Calculated properties

Formula  Symmetry  System  measured  Method  Remark  Result
zinc-blende gallium nitride  -  +1.6% uniaxial deformation along [110], cell otherwise fixed  unstrained GaN (hexagonal, P63mc): hole mass 0.8 m_e (300 K)  GLLB-SC  -  m_h* (harmonic average over directions) 0.419 m_0
Pt5NiAg4  P4/mmm, #123  keeping the Pt5NiZn4 lattice  -  DFT (PBEsol)  -  density of electronic states g(E) within roughly 0.2 eV on either side of the Fermi level 0.853 states/eV per atom; maximum spin magnetic moment on a single atom 0.737 Bohr magnetons; magnetocrystalline anisotropy per atom (positive favours an easy axis over an easy plane) -0.039 meV atom⁻¹; MCA energy density (+ easy axis, − easy plane) -0.459 MJ/m³; element-resolved orbital moment for the most magnetic element 0.020 Bohr magnetons
BaCa2Bi2  P-3m1, #164  -  -  r2SCAN+rVV10  -  Ba RMS displacement per axis at 0 K 0.043 Å; Ca RMS displacement per axis at 0 K 0.056 Å; Bi RMS displacement per axis at 0 K 0.038 Å
cubic yttria  -  Zn_Y  -  r2SCAN meta-GGA  some electrons of Zn_Y(-3) may be the host's own  metastable trap level E_t − E_v (2−/3−) 4.39 eV
Ba4SnSiSe8  Pm, #6  -  -  DFT (PBEsol)  -  E_form -1.4 eV/atom
Cu2Se3  Immm, #71  -  -  HSE06 hybrid DFT  -  computed bandgap energy 0.0 eV
ZnSnP2  P-4m2  at 300 K  ZnSnP2 (I-42d): thermal conductivity 4.2 W/(m K) (polycrystal, 300 K, flash thermal diffusivity)  r2SCAN meta-GGA  -  κ_L along a 50 W m-1 K-1; κ_L along b 50 W m-1 K-1; phonon thermal conductivity parallel to c 45 W m-1 K-1
Mg4NbPt5  P4/mmm, #123  -  -  r2SCAN meta-GGA  -  ε_2^inter(0.5 eV) 66; ε_2^inter(0.75 eV) 50; ε_2^inter(1 eV) 45; ε_2^inter(1.25 eV) 35; ε_2^inter(1.5 eV) 26; ε_2^inter(2 eV) 18
CdB2GeO6  R-3, #148  keeping the MgB2GeO6 lattice  -  r2SCAN meta-GGA  -  computed smallest direct gap 5.538 eV
HfWCr  Imma, #74  -  -  r2SCAN meta-GGA  -  ε_2^inter(0.5 eV) 25; ε_2^inter(0.75 eV) 37; ε_2^inter(1 eV) 37; ε_2^inter(1.25 eV) 39; ε_2^inter(1.5 eV) 46; ε_2^inter(2 eV) 39
rhodium(III) oxide (Rh2O3)  Pbcn, #60  n-type carriers  -  HSE06 with spin–orbit coupling  -  max. power factor/τ (T = 300 K) 16 ×10¹⁰ W/(m K² s); max. power factor/τ (T = 600 K) 40 ×10¹⁰ W/(m K² s); max. power factor/τ (T = 900 K) 56 ×10¹⁰ W/(m K² s)
LaMn6Al6  Imm2, #44  -  -  r2SCAN meta-GGA  -  modulus of rigidity 70.7 GPa; elastic modulus 164 GPa; negative ratio of transverse to axial strain 0.16; mass density 4.93 g/cm³; bulk modulus −V(∂P/∂V) 79.2 GPa; universal elastic anisotropy (A_U) 0.17
YIrF6  R-3, #148  H_i  -  r2SCAN with HSE06 band edges  -  trap level E_t − E_v (1+/1−) 1.55 eV; trap depth E_c − E_t (1+/1−) 2.94 eV
Ti3O3N2  Cmcm  neutral Ti vacancy, site 4c at 0 0.2 0.25, Ti-rich  -  r2SCAN meta-GGA  -  defect formation energy 8.7 eV
CsAsSe2  Pbca  N on Se's site, site 8c at 0.02 0.63 0.72, in the growth that favours it most  -  r2SCAN+rVV10 with HSE06 band edges  -  energy of formation for net charge -1 with the electron chemical potential at the VBM 3.42 eV
La2AgGa  P4/mmm, #123  -  -  r2SCAN meta-GGA  -  spectral width of the hyperbolic regime 0.00 eV; mean ε2 over 800–2500 nm (interband only, no Drude term) 39
Ca3Ir2Ge4  C2/m, #12  -  -  r2SCAN meta-GGA  -  average net Bader charge per Ca atom 1.38 e; average net Bader charge per Ir atom -1.20 e; average net Bader charge per Ge atom -0.44 e
MnScInSe3  Cmcm  -  -  r2SCAN+rVV10  -  average Bader volume of Mn 13.2 Å³; average Bader volume of Sc 10.8 Å³; average Bader volume of In 27.0 Å³; average Bader volume of Se 31.2 Å³
Y6Pt2Sn  Immm  -  -  r2SCAN meta-GGA  -  DOS at the Fermi level 0.70 per eV per atom
CsAsO3  P2_1/c, #14  -  -  r2SCAN meta-GGA  -  volume per atom 20 Å3/atom
SnWSSe3  P3m1, #156  keeping the TiWSSe3 lattice  -  rVV10  -  minimum optical phonon frequency ω_min at the Γ point (imaginary modes negative) 25.45 1/cm
P63/mmc La(0001) on F-43m GaAs(110)  -  -  -  r2SCAN+rVV10  this method failed a lab check: work of separation  work of separation W_sep 2.15 J/m2
CuVSb2S6  P1  -  -  r2SCAN+rVV10  -  volume per atom 23 Å3/atom
Sr2AgGeSi2  Fmmm, #69  -  -  HSE06 hybrid DFT  -  density of electronic states g(E) within roughly 0.4 eV on either side of the Fermi level 0.144 states/eV per atom